{"compound": "Mg2NiIr", "space_group": "Fm-3m", "method": "r²SCAN", "wavenumber of the lowest-lying optical phonon at the Brillouin zone centre (negative if imaginary) [cm-1]": 152.1, "average linear thermal expansion coefficient at 300 K [ppm/°C]": 11.70, "Gruneisen gamma at 300 K": 1.704, "CP(T = 300 K) [J/(mol K)]": 92.64, "absolute entropy at 298.15 K [J/(mol K)]": 116.88}
{"compound": "monoclinic gallium sesquiselenide (Ga2Se3)", "observed": "Ga2Se3 (cubic zinc blende with disordered cation vacancies, F-43m): heat capacity = 120.6 J/(mol K) (powder, 298 K, Tian-Calvet and relaxation calorimetry)", "method": "r2SCAN, harmonic, at constant volume", "isochoric heat capacity at 298 K from r2SCAN harmonic lattice dynamics [J/(mol K)]": 117.5}